Calculated properties

Task: estimate the r2SCAN+SOC result for a Vac_La⁰ center (next to 5 Ga and 2 Rh) in Ga₃RhLa₄ (Pmm2, no. 25) (32-atom cell, μi = μi(pure element)) (remark: doubtful: it includes the strain energy of another functional's geometry).
Answer: energy of formation 2.61 eV

Q: What does r2SCAN+U+rVV10 give for Fe₂RbCl₆ (C2, no. 5)?
A: The hole mass parallel to the c-axis is 6.3 mₑ.

Task: estimate the DFT-r2SCAN result for Pu₃NaK₄O₁₂ (Im3̄m, no. 229).
Answer: total spin magnetic moment with spin-orbit coupling 2.75 μB per formula unit

Q: What does DFT-r2SCAN give for amorphous Sn70In24Ga6 oxide (remark: a learned potential made the glass)?
A: The static dielectric constant ε0 is 15.441.

Task: estimate the r2SCAN+rVV10 with HSE06 band edges result for a S_Bi center in GaBi₃S₆ (Cmc2₁, no. 36) (Wyckoff site 8b, x = 0.19, y = 0.4, z = 0.07) (remark: further charges may be stable).
Answer: zero-phonon line energy E_ZPL for capture of an electron by the defect with charge +1 1.21 eV and classical nonradiative multiphonon (NMP) barrier for electron capture in charge state +1 0.00 eV

Task: estimate the DFT-HSE06 result for p-type carriers in half-Heusler NiErSb (F4̄3m, no. 216).
Answer: peak τ-scaled power factor σS²/τ at 300 K 9.0 ×10¹⁰ W/(m K² s), peak τ-scaled power factor σS²/τ at 600 K 23 ×10¹⁰ W/(m K² s) and peak τ-scaled power factor σS²/τ at 900 K 41 ×10¹⁰ W/(m K² s)

Q: What does HSE06 + SOC give for NaNbSe2 (P63/mmc)?
A: The thermopower S (undoped, a direction, 600 K) is 112 μV/K and the thermopower S (undoped, a direction, 900 K) is 110 μV/K.

Task: estimate the DFT-r2SCAN result for Be₂Ta₃B₄ (C2/m, no. 12).
Answer: Ta 5d projected DOS at the Fermi level (states/eV per Ta atom) 0.39 and B 2p projected DOS at the Fermi level (states/eV per B atom) 0.053

Task: estimate the DFT-r2SCAN result for Ag2CuBrCl3 (R-3m).
Answer: heat of formation -0.59 eV atom⁻¹

Task: estimate the HISS+SOC result for K₃FrI₄ (Cmmm, no. 65).
Answer: isotropic aggregate VS 1.229 km/s and Debye temperature from elastic constants 111.2 K

Task: estimate the the study of doping limits (r2SCAN+rVV10, against HSE06's band edges) result for YTlTe₂ (R3̄m, no. 166).
Answer: p-type doping limit relative to the valence band maximum -1.05 eV, n-type dopability limit below the conduction-band minimum (CBM) 0.36 eV and larger of the doping-limit offsets EC − E_lim(n) and E_lim(p) − EV 0.36 eV

Task: estimate the DFT-HSE06 result for Be on Si's site next to Sc on Si's site in 4H-SiC (P63mc) (remark: Be_Si–Sc_Si(+1) can rearrange into a lower defect; Be_Si–Sc_Si can rearrange into a lower defect).
Answer: net magnetic moment of the defect with charge +1 0 Bohr magnetons

Q: What does DFT-r2SCAN give for RaNaBO₃ (C2/m, no. 12)?
A: The convex hull distance ΔE_hull is 0.0 meV atom⁻¹, the energy of cohesion is 5.55 eV atom⁻¹, the D_calc is 5.98 g/cm^3 and the DFT+SOC formation energy is -2.670 eV atom⁻¹.

Task: estimate the DFT-r2SCAN result for Ag₄CuMg₃ (I4/mmm, no. 139).
Answer: principal EFG component Vzz at the Cu site 0.27 ×10²¹ V/m², η of the EFG at Cu 0.00, magnitude of e²qQ/h at the Cu site 1.42 MHz, highest pure quadrupole resonance frequency of copper 0.710 MHz, principal EFG component Vzz at the Ag site 2.50 ×10²¹ V/m² and η of the EFG at Ag 0.89

Q: What does DFT-HSE06 give for C11H8Cl4N3ORe (P-1)?
A: The theoretical lowest direct bandgap is 2.03 eV, the theoretical band gap including spin-orbit coupling is 1.96 eV and the theoretical direct band gap with SOC is 2.02 eV.

Q: What does DFT-r2SCAN give for glaserite-type Tl2MoO4 (P-3m1)?
A: The shortest Mo–O bond length is 1.77 Å and the shortest Tl–O bond length is 2.40 Å.

Task: estimate the r2SCAN+U result for RhCoKF₆ (P312, no. 149).
Answer: shortest Rh–F bond length 1.99 Å, shortest Co–F bond length 2.05 Å and shortest K–F bond length 2.63 Å

Task: estimate the vdW-DF-cx result for the (10-10) surface of TiRhP (P-62m) (21.5 Å film).
Answer: workfunction 3.49 eV

Task: estimate the DFT-r2SCAN result for Rh₃La₄ (R3̄m, no. 166).
Answer: electronic DOS at the Fermi energy 0.36 per eV per atom

Task: estimate the DFT-r2SCAN result for a dilute Al impurity in NbTi₇N₈ (Fm3̄m, no. 225) (remark: it replaces Nb).
Answer: ΔH_soln (at solute saturation) 0.45 eV and ΔV -4.7 Å³ per solute atom

Task: estimate the r2SCAN+rVV10 result for AuGeBi (C2).
Answer: intensity reflection coefficient at 450 nm 63 %, intensity reflection coefficient at 550 nm 64 %, intensity reflection coefficient at 633 nm 63 % and intensity reflection coefficient at 650 nm 64 %

Q: What does DFT-r2SCAN give for MoY₂O₆ (P2/c, no. 13)?
A: The cell volume per atom is 12.4 A^3/atom.
In the lab, MoY2O6 (C2/c) shows a volume of 12.70 Å³/atom (diffraction).

Q: What does HISS give for a (100)-oriented surface of Sr₂OTe (Cmcm, no. 63) (d_slab = 10.6 Å)?
A: The surface ionization potential is 4.12 eV.

Task: estimate the rVV10 result for Mn₂BiO₅ (Pbam, no. 55) (remark: in its own antiferromagnetic order).
Answer: magnetic moment 0.00 μ_B/atom

Task: estimate the PET-OMat-S (machine-learned potential) result for Ga₂FeSi (P6₃/mmc, no. 194) (ε_biax = -1.2% in the (0001) plane).
Answer: strain-induced change in total energy 4.133 meV atom⁻¹ and mean biaxial stress (tension positive) -3.994 GPa

Task: estimate the DFT-HSE06 result for PdNi₅Te₈ (F4̄3m, no. 216).
Answer: maximum magnitude of the atomic-sphere moment μ(Ni) 0.78 Bohr magnetons and maximum magnitude of the atomic-sphere moment μ(Pd) 0.17 Bohr magnetons

Q: What does evGW0@r2SCAN give for CdPdF₆ (R3̄, no. 148)?
A: The theoretical lowest direct bandgap is 5.620 eV.

Task: estimate the r2SCAN+rVV10 result for ZnIn5Se8 (F-43m).
Answer: Zn 3d projected DOS at the Fermi level (states/eV per Zn atom) 0.002, In 5s projected DOS at the Fermi level (states/eV per In atom) 0.22, In 5p projected DOS at the Fermi level (states/eV per In atom) 0.071 and Se 4p projected DOS at the Fermi level (states/eV per Se atom) 0.12

Task: estimate the DFT-r2SCAN result for NiAs-type CuSn (ε_biax = -1.2% in the (101̄0) plane).
Answer: c-axis lattice parameter 4.953 Å, D_calc 8.234 g/cm^3, mean nearest-neighbour (NN) spacing 2.584 Å, minimum first-shell coordination distance d_min of Sn 2.691 Å, distance from Sn to its farthest first-shell neighbor 2.694 Å and strain perpendicular to the (101̄0) plane 1.291 %
As measured, unstrained CuSn (NiAs type, P63/mmc) has a = 4.198, c = 5.096 Å.

Task: estimate the r2SCAN+rVV10 result for CdHg₂S₃ (Cmc2₁, no. 36).
Answer: b-axis electron effective mass 0.069 mₑ, electron effective mass along the a axis 0.069 mₑ and electron mass parallel to the c-axis 0.071 mₑ

Q: What does r2SCAN+rVV10 give for an In(101) [I4/mmm]/Ta₄AlC₃(0001) [P6₃/mmc] stack?
A: The W_sep is 3.07 J/m2, the shortest interatomic distance across the interface is 2.96 Å and the contact potential difference is -0.950 eV.

Q: What does r2SCAN+rVV10 give for GeP₂S₆ (R3, no. 146) (temp. 300 K)?
A: The cubic anharmonicity of the forces at classical thermal amplitudes as a percentage of the harmonic term is 15, the 100 × τ_4ph⁻¹/τ_total⁻¹ for heat-carrying modes is 5 and the percentage of lattice thermal conductivity from wave-like tunnelling is 2.